First-principles data

Compound & Space group & Theory & Remark & Result & experiment \\
\hline
CoTa$_2$O$_6$ & P4$_2$/mnm, #136 & RPBE & - & spin magnetic moment of Co 2.52 μ_B & - \\
Co3Al2Si3O12 & Ia-3d & revTPSS & - & spin magnetic moment of Co 2.59 μ_B & - \\
CoTiO$_3$ & R-3, #148 & HSEsol & - & spin magnetic moment of Co 2.58 μ_B & ordered moment 3.08 μB (for Co, at 1.5 K, by neutron diffraction, on a powder) \\
spinel CoCr$_2$O$_4$ & Fd-3m, #227 & PBE+D3 & D3 may have made this false & spin magnetic moment of Co 2.21 μ_B; spin magnetic moment of Cr 2.30 μ_B & - \\